Computed values

GaCo4Sc4 [#12] was studied in r²SCAN, where its volume equals 16.3 Å³ per atom.
Ni4FeHf [#216] was studied in r²SCAN, where its volume equals 12.4 Å³ per atom.
Bi2PoO4Se [#123] was studied in r²SCAN, where its volume equals 16.7 Å³ per atom.
Within r²SCAN, UK2O2F4 [#12] is found to have a volume of 16.5 Å³ per atom.
InIr [#12] was studied in PBEsol, where its volume equals 18.0 Å³ per atom.
ZnSiAsP [#24] was studied in r²SCAN, where its volume equals 20.1 Å³ per atom.
Within HSE06, delafossite CuScO2 [R-3m] is found to have a volume of 12.8 Å³ per atom. Experiment gives CuScO2 (R-3m) a volume of 12.75 Å³/atom (diffraction).
AuGa [I4/mcm] was studied in r²SCAN, where its volume equals 23.3 Å³ per atom. When AuGa (Pnma) is measured, the volume is 17.14 Å³/atom (diffraction).
Within r2SCAN+rVV10, germanium(IV) sulfate (Ge(SO4)2) [#12] is found to have a volume of 12.3 Å³ per atom.
wurtzite-stannite CZGeSe ((100) in-plane biaxial strain of -0.8%) was studied in PET-OMAD-S (machine-learned potential), where its volume equals 21.2 Å³ per atom. Experimentally, unstrained Cu2ZnGeSe4 (I-42m) has a volume of 21.73 Å³/atom (diffraction).
GaNi2O4 [#227] was studied in r²SCAN, where its volume equals 9.8 Å³ per atom.
Within optB86b-vdW, Nb3Te2 [I4/mmm] is found to have a volume of 22.4 Å³ per atom.
D022 zirconium trialuminide was studied in PET-OMat-S (machine-learned potential), where its volume equals 17.6 Å³ per atom.
Within r²SCAN, CdKPO4 [#63] is found to have a volume of 13.4 Å³ per atom.
SnSi3 [#164] (under 6 GPa pressure) was studied in r²SCAN, where its volume equals 21.9 Å³ per atom.
Ag6YCa [#12] was studied in r²SCAN, where its volume equals 20.2 Å³ per atom.